Calculations on BaZnSbF (P4/nmm) with DFT-PBEsol yield a computed bandgap energy of 0.00 eV.
Calculations on Li<sub>2</sub>PbSiO<sub>4</sub> (Pmn2<sub>1</sub>) with DFT-HSE06 yield a computed bandgap energy of 4.60 eV.
Calculations on LiF (lithium fluoride) with GW (G0W0@PBE) yield a computed bandgap energy of 13.81 eV. In the lab, LiF (Fm-3m) shows a band gap of 13.6 eV (direct, at zone centre).
Calculations on Li2AuAs (F-43m) with DFT-r2SCAN yield a computed bandgap energy of 0.00 eV.
With DFT-HSE06, we obtain for Li2O (Fm-3m) a computed bandgap energy of 6.65 eV. As measured, it has a band gap of 8.0 eV.
Calculations on α-PbO2-type tin dioxide (Pbcn) with DFT-HSE06 yield a computed bandgap energy of 3.22 eV. In experiments on SnO2 (Pbcn), the band gap is 3.74 eV (film, optical transmission).
With DFT-HSE06, we obtain for TmMoO4Cl (C2/m) (remark: 4f levels left out) a computed bandgap energy of 3.78 eV.
With DFT-r2SCAN, we obtain for La2RhO4 (Cmce) a computed bandgap energy of 0.31 eV.
Calculations on zincblende boron nitride (+1% isotropic strain within the (111) plane) with GW (G0W0@PBE) yield a computed bandgap energy of 6.00 eV. Measurements on unstrained BN (cubic, F-43m) find a band gap of 6.4 eV.
Calculations on rocksalt cesium fluoride (Fm-3m) (-3% isotropic strain within the (001) plane) with HSE06@PBE yield a computed bandgap energy of 7.47 eV. Experiment gives unstrained CsF (rock salt, Fm-3m) a band gap of 9.8 eV (mostly low-temperature values).
Calculations on Cs<sub>3</sub>Au<sub>3</sub>Sb<sub>2</sub> (R-3m) with an optimally tuned hybrid with spin-orbit coupling yield a computed bandgap energy of 1.85 eV.
With PBE0, we obtain for cubic perovskite calcium stannate (Pm-3m) a computed bandgap energy of 4.29 eV. As measured, CaSnO3 (Pnma) has an optical gap of 4.44 eV (at an unstated temperature).
With WC, we obtain for a (100) slab of AgInSe<sub>2</sub> (silver indium selenide) (P4/nmm) (d<sub>slab</sub> = 5.9 Å) a computed bandgap energy of 0.00 eV. When bulk AgInSe2 (I-42d) is measured, the band gap is 1.2 eV (powder, optical band gap).
Calculations on vacancy-ordered double perovskite rubidium hexabromostannate with DFT-HSE06 yield a computed bandgap energy of 2.35 eV.
Calculations on rocksalt strontium sulfide (Fm-3m) (uniaxially strained by +0.5% along [001]) with GW (G0W0@PBE) yield a computed bandgap energy of 3.88 eV. In the lab, unstrained SrS (Fm-3m) shows a band gap of 4.32 eV (an indirect gap, at an unstated temperature).
Calculations on BeTe (beryllium telluride) (F-43m) (+0.75% isotropic strain within the (001) plane) with HSE06@PBE yield a computed bandgap energy of 2.48 eV. As measured, unstrained BeTe (F-43m) has a band gap of 2.8 eV (indirect).
With DFT-PBEsol, we obtain for AgAu (P3m1) (m/n superlattice, m = 4, n = 4) a computed bandgap energy of 0.00 eV.
With r²SCANh, we obtain for K<sub>2</sub>MgH<sub>4</sub> (I4/mmm) a computed bandgap energy of 4.64 eV.
Calculations on Li<sub>2</sub>CrO<sub>4</sub> (lithium chromate) (R-3) with DFT-r2SCAN yield a computed bandgap energy of 3.22 eV.
Calculations on antifluorite rubidium sulfide (Fm-3m) with GW (G0W0@PBEsol) yield a computed bandgap energy of 3.60 eV.
Calculations on Si<sub>3</sub>O<sub>4</sub>F<sub>4</sub> (I-42d) with DD-r²SCANH yield a computed bandgap energy of 12.03 eV.
With DFT-HSE06, we obtain for NaLiSiN<sub>2</sub> (Ima2) a computed bandgap energy of 3.61 eV.
With HSE06@PBE, we obtain for Be<sub>2</sub>C (beryllium carbide) (Fm-3m) (-2.25% strain along the [111] axis, no transverse cell relaxation) a computed bandgap energy of 1.88 eV.
Calculations on clausthalite (lead selenide) with GW (G0W0@LDA) yield a computed bandgap energy of 0.39 eV. Experimentally, PbSe (Fm-3m) has a band gap of 0.28 eV (cubic, 298 K).